Calculated properties

## Pd2AgGa [P4/mmm]
DFT (PBEsol) results
cell volume per atom: 14.8 A^3/atom

## La2AsSe [P4/mmm]
SevenNet-0 (machine-learned potential) results
cell volume per atom: 28.8 A^3/atom

## Ga5Sb3Se3 [Pmm2, no. 25]
r2SCAN meta-GGA results
cell volume per atom: 28.1 A^3/atom

## RbAgCdTe2 [Cccm, no. 66]
HSE06+D3 results
cell volume per atom: 30.1 A^3/atom

## Cu2Pt(NH3)2(CN)6 [P-3m1, no. 164]
r²SCAN+rVV10 results
cell volume per atom: 12.8 A^3/atom

## AgAl [Cmcm, no. 63]
DFT (PBEsol) results
cell volume per atom: 16.5 A^3/atom
observed: AgAl (R-3m): volume = 17.18 Å³/atom (diffraction)

## Be2SeS [P-4m2, no. 115]
HSE06 hybrid DFT results
cell volume per atom: 15.6 A^3/atom

## Be2B6O11 [P-1, no. 2]
DFT (PBEsol) results
cell volume per atom: 7.1 A^3/atom

## Li2NdCuOSeS [Pmmn, no. 59]
r²SCAN+rVV10 results
cell volume per atom: 16.3 A^3/atom

## NiPt [C2/m]
HSE06 hybrid DFT results
cell volume per atom: 13.6 A^3/atom

## Sr3Mg3In2Ga [P-62m, no. 189]
PET-OMAD-S (machine-learned potential) results
cell volume per atom: 28.7 A^3/atom

## CaRh [Pm-3m, no. 221]
r2SCAN meta-GGA results
cell volume per atom: 19.5 A^3/atom

## V3Mo2Ru [P4/mmm, no. 123]
r2SCAN meta-GGA results
cell volume per atom: 14.0 A^3/atom

## Ba2CaAsO6 [Fm-3m, no. 225]
r2SCAN meta-GGA results
cell volume per atom: 14.0 A^3/atom

## K2UO4 [I4/mmm, no. 139], +2% (100) biaxial strain
r²SCAN+rVV10+SOC results
cell volume per atom: 18.0 A^3/atom
observed: unstrained K2UO4 (I4/mmm): volume = 17.62 Å³/atom (diffraction)

## C6H6As2Cl4N2 [P-1]
r²SCAN+rVV10 results
cell volume per atom: 14.5 A^3/atom
observed: volume = 15.34 Å³/atom (293 K, diffraction)